{"compound": "Mg2Cu2ZnSi", "space_group": "Cmcm", "method": "DFT (r2SCAN)", "mass density [g/cm^3]": 5.13, "energy above the convex hull of competing phases [meV/atom]": 15, "atomization energy per atom [eV per atom]": 3.09, "electronic DOS g(EF) [per eV per atom]": 0.16}
{"compound": "YNi₃Al₂", "space_group": "P6/mmm", "method": "DFT (PBE)", "bulk elastic modulus [GPa]": 125}
{"compound": "B2 TiRh", "observed": "TiRh (phase not stated): formation enthalpy -143 kJ/mol (calorimetry at 1400 K, high-temperature mixing calorimetry)", "method": "DFT (PBE)", "E_form [eV per atom]": -0.72}
{"compound": "NbGa₃", "space_group": "I4/mmm", "system": "+1.5% biaxial strain in the (001) plane, other dimensions held", "method": "DFT (r2SCAN)", "remark": "doubtful", "in-plane Drude plasma frequency [eV]": 2.076}
{"compound": "Cs₂FeF₇", "space_group": "I4/mmm", "method": "r2SCAN+U", "E_form [eV per atom]": -2.37}
{"compound": "SrHfTe₆", "space_group": "Amm2", "system": "freestanding sheet, 1 layer", "method": "PBE+D3(BJ)", "remark": "doubtful", "energy of cleavage [J/m^2]": 0.55}
{"compound": "EuTiO₃Br", "space_group": "C2/m", "method": "DFT (r2SCAN)", "mean atomic volume [Å^3/atom]": 16.3}
{"compound": "ZrTi₃V₂N₆", "space_group": "Pmm2", "system": "+0.8% biaxial strain in the (001) plane", "method": "PET-MAD-S 1.6 (machine-learned potential)", "ΔE vs. the undeformed cell [meV/atom]": 1.844, "average of the two in-plane principal stresses (tension taken as positive) [GPa]": 3.767}
{"compound": "rutile GeO₂", "observed": "band gap 4.6 eV (rutile)", "method": "DFT (PBEsol)", "computed smallest direct gap [eV]": 1.561}
{"compound": "BaIn₂SnS₆", "space_group": "P1", "method": "r2SCAN+rVV10", "magnetization M [μB per atom]": 0.00}
{"compound": "K₂MgSbI", "space_group": "P4/nmm", "method": "hybrid DFT (HSE06)", "computed smallest direct gap [eV]": 1.83}
{"compound": "rocksalt ZrN", "space_group": "Fm-3m", "system": "at 4 GPa", "observed": "ZrN (Fm-3m) at ambient pressure: volume 11.99 Å³/atom (diffraction)", "method": "MACE-MPA-0 (machine-learned potential)", "mean atomic volume [Å^3/atom]": 12.1}